Computed values

Formula	Symmetry	Case	Method	Volume [Å³ per atom]	measured
AlCu	P4/mmm	-	r2SCAN+SOC	13	AlCu (C2/m): volume 14.03 Å³/atom (diffraction)
CaAcF5	I41md	-	r2SCAN meta-GGA	14	-
TaO2	I41/amd	-	r2SCAN+rVV10	12	TaO2 (I41/a): volume 11.31 Å³/atom (diffraction)
MnNiSbSe	P3m1	-	r2SCAN+rVV10	18	-
Co2Ag3Cu	P2/m	at 1.5 GPa	DFT (PBEsol)	14	-
InAlO2	P213	-	HSE06 hybrid DFT	16	-
Hg3AsS4Cl	P63mc	-	r2SCAN meta-GGA	25	-
WSTe	F-43m	-	DFT (PBEsol)	22	-
La2V2C3	C2/m	-	r2SCAN meta-GGA	16	-
SrSO4	Pmn21	-	r2SCAN+rVV10	14	SrSO4 (Pnma): volume 12.78 Å³/atom (diffraction)
Li2NiRuAs2	Pmc21	-	r2SCAN meta-GGA	15	-
tetragonal CaWO4	-	-	DFT (PBEsol)	13	volume 13.02 Å³/atom (298 K, diffraction)
B20 PtAl	-	at p = 2.5 GPa	PET-OMAD-S (machine-learned potential)	14	-
BaIr3Sn4	P4/mmm	-	r2SCAN meta-GGA	23	-
Pa2Mo2O11	R-3m	-	r2SCAN+D4	18	-
Mg2Ga	P-62c	-	DFT (PBE)	20	volume 20.15 Å³/atom (diffraction)
Ta2CSe2	P3m1	-	r2SCAN+rVV10	17	-
vacancy-ordered double perovskite Cs2SnCl6	-	at p = 3 GPa	DFT (PBEsol)	26	Cs2SnCl6 (Fm-3m) at ambient pressure: volume 30.77 Å³/atom (diffraction)
K4OBr2	C2/m	-	r2SCAN+rVV10	30	K4OBr2 (I4/mmm): volume 31.25 Å³/atom (diffraction)
AlAg	P4/nmm	-	EAM (force field)	17	AlAg (R-3m): volume 17.18 Å³/atom (diffraction)
Li2ZnGeO4	I-42m	treated as non-magnetic	r2SCAN+U	11	-
BaCaSb	I4/mmm	-	r2SCAN+rVV10	37	-
BaCrO3	P63/mmc	-	r2SCAN+U	14	-
BaSrSbO4	P1	-	r2SCAN+rVV10	17	-
CaCo2Si2	I4/mmm	-	r2SCAN meta-GGA	15	-
GaAl2P2As	I-4m2	-	DFT (PBEsol)	21	-
TaPt2Al	P4/mmm	-	AM05	15	-
Cu2Al3	P-3m1	(0001) biaxial strain, ε = -2%	DFT (PBEsol)	14	-
TiTa2NbB4	Pmm2	-	r2SCAN meta-GGA	11	-
LuRh3B2	P6/mmm	-	r2SCAN meta-GGA	13	-
gray tin (Sn)	-	at p = 2 GPa	DFT (PBEsol)	34	Sn (Fd-3m) at ambient pressure: volume 34.19 Å³/atom (diffraction)
SiAs	P63/mmc	-	r2SCAN+rVV10	23	-